GeNbTe [#71] was studied in DFT-r2SCAN, where its volume equals 20.7 Å³ per atom.
Within PBE+D3, ordered Mg0.5Zn0.5O [#160] (+2.25% uniaxial strain along [11-20]) is found to have a volume of 12.3 Å³ per atom.
Within DFT-PBE, KMoF4 [Immm] is found to have a volume of 17.2 Å³ per atom.
Measurements on Pt (Fm-3m) find a volume of 15.08 Å³/atom (diffraction). Within WC, Pt (platinum) [#225] is found to have a volume of 15.2 Å³ per atom.
Within DFT-r2SCAN, CaGeTe2 [#166] is found to have a volume of 29.9 Å³ per atom.
As measured, NaNO3 (R-3c) has a volume of 12.69 Å³/atom (diffraction). NaNO3 (sodium nitrate) [#9] was studied in DFT-r2SCAN, where its volume equals 12.6 Å³ per atom.
Within DFT-PBEsol, PbYZn [#216] is found to have a volume of 24.4 Å³ per atom.
Within DFT-r2SCAN, HfO3Sn [#160] is found to have a volume of 14.3 Å³ per atom.